Laboratory data

- Ta (β, P-421m, 30 atoms per cell, single crystal): unit cell volume (experimental) 553.3 Å³, or 18.44 Å³ per atom
- LiFeO2 (I41/amd, Z = 4, powder, 295 K, time-of-flight neutron diffraction): unit cell volume (experimental) 143.2 Å³, or 8.95 Å³ per atom
- Sr2IrO4 (I41/acd, 56 atoms per cell, polycrystal, 298 K, XRD Rietveld refinement): unit cell volume (experimental) 780.2 Å³, or 13.93 Å³ per atom
- BaZrO3 (cubic perovskite, Pm-3m, 5 atoms per cell): unit cell volume (experimental) 73.67 Å³, or 14.73 Å³ per atom
- FeSe (P4/nmm, 4 atoms per cell, 293 K, diffraction): unit cell volume (experimental) 78.59 Å³, or 19.65 Å³ per atom
- C4H5O3F3 (C2, 60 atoms per cell, 100 K, diffraction): unit cell volume (experimental) 611 Å³, or 10.18 Å³ per atom
- HfAl3 (I4/mmm, 16 atoms per cell, powder X-ray diffraction): unit cell volume (experimental) 272.6 Å³, or 17.04 Å³ per atom
- ReCl3 (R-3m, hexagonal axes, Z = 18): unit cell volume (experimental) 1861 Å³, or 25.84 Å³ per atom